Q: What does r2SCAN+rVV10 give for Np3Ba2S8 in C2/m, #12?
A: The cell volume per atom is 30.4 Å³ per atom.

Q: What does DFT-PBEsol give for ordered Hf0.5Zr1.5Au in P4mm, #99?
A: The cell volume per atom is 20.3 Å³ per atom.

Task: estimate the PET-OMat-S (machine-learned potential) result for CoSr2N2O8 in C2/m, #12.
Answer: cell volume per atom 13.4 Å³ per atom

Q: What does DFT (r2SCAN) give for VNbCl6 in I4/mmm, #139 (remark: not the ground state)?
A: The cell volume per atom is 28.8 Å³ per atom.

Task: estimate the DFT (r2SCAN) result for triclinic W2La2O9.
Answer: cell volume per atom 13.5 Å³ per atom
In the lab, W2La2O9 (P-1) shows a volume of 13.37 Å³/atom (293 K, diffraction).

Task: estimate the DFT-PBEsol result for Cd2RbCsSbAs in P1, #1.
Answer: cell volume per atom 32.1 Å³ per atom

Q: What does HSE06+D3(BJ) give for tantalum tetrafluoride in I4/mmm, #139 (-2% (001) biaxial strain)?
A: The cell volume per atom is 12.8 Å³ per atom.

Task: estimate the r2SCAN+rVV10 result for C25H32N2O7 in P1, #1.
Answer: cell volume per atom 8.7 Å³ per atom